potassium triselenide (K₂Se₃) (Cmc2₁)
functional: HSE06
calculated least direct gap: 1.62 eV

bcc tungsten
functional: LDA
volume: 15.5 Å³/atom
experiment: volume = 15.85 Å³/atom (298 K, diffraction)